{"compound": "MgMn2P4Rh2", "space_group": "#63", "method": "r²SCAN+rVV10", "volume [Å³ per atom]": 15.1}
{"compound": "InP", "system": "Cd at the In position adjacent to Be at the In position (Cd_In–Be_In)", "method": "hybrid DFT (HSE06)", "net spin moment (charge -2) [μB]": 0}
{"compound": "AlMg2NaS3Se", "space_group": "#8", "system": "+2% biaxial strain in the (010) plane", "method": "DFT (r2SCAN)", "calculated smallest direct gap [eV]": 3.723}
{"compound": "Ga5NP4", "space_group": "#82", "method": "DFT (r2SCAN)", "remark": "without LO-TO splitting", "top optical phonon [cm⁻¹]": 541}
{"compound": "BiInPd2Ti2", "space_group": "#122", "method": "DFT (r2SCAN)", "elastic constant (C11) [GPa]": 166, "elastic constant (C12) [GPa]": 96.2, "elastic constant (C13) [GPa]": 94.9, "elastic constant (C33) [GPa]": 161, "elastic constant (C44) [GPa]": 49.9, "elastic constant (C66) [GPa]": 49.0}
{"compound": "antiperovskite Co4N", "system": "at 600 K", "method": "DFT (r2SCAN)", "cubic forces at classical thermal displacements percent of harmonic": 27, "four phonon percent of heat carrying phonons scattering": 25, "tunnelling percent of conductivity": 6}
{"compound": "HgCdS2", "space_group": "R3m", "system": "electrons", "method": "HSE06 with spin–orbit coupling", "highest power factor over relaxation time (300 K) [×10¹⁰ W/(m K² s)]": 1.3, "highest power factor over relaxation time (600 K) [×10¹⁰ W/(m K² s)]": 3.5, "highest power factor over relaxation time (900 K) [×10¹⁰ W/(m K² s)]": 6.4}
{"compound": "Ba3Cl2Si", "space_group": "#71", "system": "(100) surface plane, 11.7 Å film", "method": "DFT-LDA", "work function [eV]": 2.54}
{"compound": "BiCa2Na3O6", "space_group": "#70", "system": "at 300 K", "method": "DFT (r2SCAN)", "lattice thermal conductivity within one 100 nm grain (a) [W/(m K)]": 2.7, "lattice thermal conductivity within one 100 nm grain (b) [W/(m K)]": 2.5, "lattice thermal conductivity within one 100 nm grain (c) [W/(m K)]": 2.3}
{"compound": "Ir2LaP2", "space_group": "#139", "method": "DFT (r2SCAN)", "nearest neighbours (Ir–P) [Å]": 2.38, "nearest neighbours (La–P) [Å]": 3.18}
{"compound": "triclinic Bi2Rh", "system": "holes in the valence band", "method": "HSE06 with spin–orbit coupling", "highest power factor over relaxation time (300 K) [×10¹⁰ W/(m K² s)]": 2.8, "highest power factor over relaxation time (600 K) [×10¹⁰ W/(m K² s)]": 7.7, "highest power factor over relaxation time (900 K) [×10¹⁰ W/(m K² s)]": 9.8}
{"compound": "amorphous Si3N4", "system": "interstitial Ag", "method": "hybrid DFT (HSE06)", "remark": "this method missed its lab check in oxides; a learned potential made the glass; only 3 of 6 sites gave a value", "standard deviation over sites of the vertical level above valence band (charge +2 to +1) [eV]": 0.18, "standard deviation over sites of the vertical level above valence band (charge -1 to 0) [eV]": 0.43}
{"compound": "LaMgAu2Zn", "space_group": "I-4m2", "method": "DFT (r2SCAN)", "remark": "metallic, and in good metals electrons carry most of the heat", "bulk over shear modulus": 3.85, "longitudinal sound speed [km/s]": 3.41, "transverse sound speed [km/s]": 1.50, "mean sound speed [km/s]": 1.69, "Debye temperature [K]": 180, "minimum lattice thermal conductivity [W/(m K)]": 0.46}
{"compound": "CuNi2Ru", "space_group": "#123", "method": "DFT (r2SCAN)", "electrons per atom (filled shells, Ni 3d)": 8.8, "band centre from the Fermi level (filled shells, Ni 3d) [eV]": -2.04, "electrons per atom (filled shells, Ru 4d)": 7.3, "band centre from the Fermi level (filled shells, Ru 4d) [eV]": -3.42, "electrons per atom (filled shells, Cu 3d)": 9.8, "band centre from the Fermi level (filled shells, Cu 3d) [eV]": -2.84}
{"compound": "TaH6C2O2Br3", "space_group": "P-1", "method": "r²SCAN+rVV10", "volume [Å³ per atom]": 14.4, "experiment": "volume = 14.38 Å³/atom (100 K, diffraction)"}
{"compound": "TaPd6Al", "space_group": "P4/mmm", "method": "DFT (r2SCAN)", "elastic constant (C11) [GPa]": 296, "elastic constant (C12) [GPa]": 158, "elastic constant (C13) [GPa]": 157, "elastic constant (C33) [GPa]": 285, "elastic constant (C44) [GPa]": 113, "elastic constant (C66) [GPa]": 118}
{"compound": "Ga2O5Zn2", "space_group": "#160", "method": "DFT (r2SCAN)", "remark": "signs depend on the cell's orientation", "electrons' part of the Pockels coefficient (r33) [pm/V]": 0.09, "electrons' part of the Pockels coefficient (r22) [pm/V]": 0.33, "electrons' part of the Pockels coefficient (r13) [pm/V]": 0.00, "electrons' part of the Pockels coefficient (r51) [pm/V]": 0.00}
{"compound": "CaAl2Si2-type As2BaMg2", "method": "hybrid DFT (HSE06)", "electronic permittivity": 7.80, "refractive index": 2.79, "birefringence": 0.033, "reflectance below the gap": 0.223, "electronic polarisability [Å³ per formula unit]": 22.1}
{"compound": "AgSc2Sn", "space_group": "#225", "method": "DFT (r2SCAN)", "site moments (Sc) [μB]": 0.37, "site moments (Ag) [μB]": 0.04, "site moments (Sn) [μB]": -0.06}
{"compound": "NaLiO2", "space_group": "P-6m2", "method": "DFT (r2SCAN)", "mean electronic relative permittivity": 2.611, "long-wavelength refractive index (mean over directions)": 1.616}
{"compound": "CuO8Zn7", "space_group": "#123", "method": "PBEsol+DMFT", "largest lasting moment of a d shell in the paramagnet [μB]": 0.923, "largest instantaneous moment of a d shell [μB]": 0.962}
{"compound": "PdSi3Sr", "space_group": "#107", "system": "(100) surface plane, 4.3 Å film", "method": "hybrid DFT (HSE06)", "remark": "doubtful", "work function [eV]": 3.84}
{"compound": "H6In2Ra", "space_group": "#160", "method": "DFT (r2SCAN)", "volume [Å³ per atom]": 20.8}
{"compound": "B3O9Sr3Y", "space_group": "#148", "method": "DFT (r2SCAN)", "distance to the next valence band [eV]": 0.00}